According to DFT-r2SCAN, B3 beryllium sulfide has an E_form of -1.22 eV atom⁻¹. Experimentally, BeS (F-43m) has a formation enthalpy of -233 kJ/mol (298 K, thermochemical tables). At the r2SCAN+rVV10 level, BaAg2Sn2 (space group I4/mmm) shows an E_form of -0.45 eV atom⁻¹. According to DFT-r2SCAN, La(SeO3)F (space group P2_1/c) has an E_form of -2.57 eV atom⁻¹. At the DFT-r2SCAN level, Y2MnRu3 (space group R-3m) shows an E_form of -0.31 eV atom⁻¹. According to DFT-r2SCAN, Y3AlGe3 (space group Cmcm) has an E_form of -0.86 eV atom⁻¹. According to DFT-r2SCAN, CsScReIr4Ge2 (space group P4/mmm) has an E_form of -0.35 eV atom⁻¹. According to DFT-r2SCAN, ZrIr2 (space group Cmmm) has an E_form of -0.86 eV atom⁻¹. At the r2SCAN+D4 level, claudetite (As2O3) (space group P21/c) shows an E_form of -1.29 eV atom⁻¹. Measurements on it find a formation enthalpy of -156.29 kcal/mol (monoclinic, 298 K). According to DFT-PBEsol, TiRhCoPb (space group R3m) has an E_form of -0.20 eV atom⁻¹. At the DFT-HSE06 level, BaNiAuP (space group P4/nmm) (remark: doubtful: it includes the strain energy of another functional's geometry) shows an E_form of -0.71 eV atom⁻¹. At the r2SCAN-L level, SbSe5 (space group P2/m) shows an E_form of 0.01 eV atom⁻¹. According to r2SCAN0, cubic silicon hexaboride has an E_form of 0.53 eV atom⁻¹. Measurements on SiB6 (phase not stated) find a formation enthalpy of -117 kJ/mol, or -0.173 eV/atom. At the PBEsol+D3(BJ) level, CuIn2S4 (space group P63mc) (remark: doubtful: it includes the strain energy of another functional's geometry) shows an E_form of -0.46 eV atom⁻¹. At the DFT-r2SCAN level, Ti5P3 (space group P6_3/mcm) shows an E_form of -1.21 eV atom⁻¹. At the DFT-r2SCAN level, LaMgCu4Al2 (space group R-3m) shows an E_form of -0.23 eV atom⁻¹. At the DFT-r2SCAN level, TlCu2O4 (space group C2/c) shows an E_form of -0.74 eV atom⁻¹.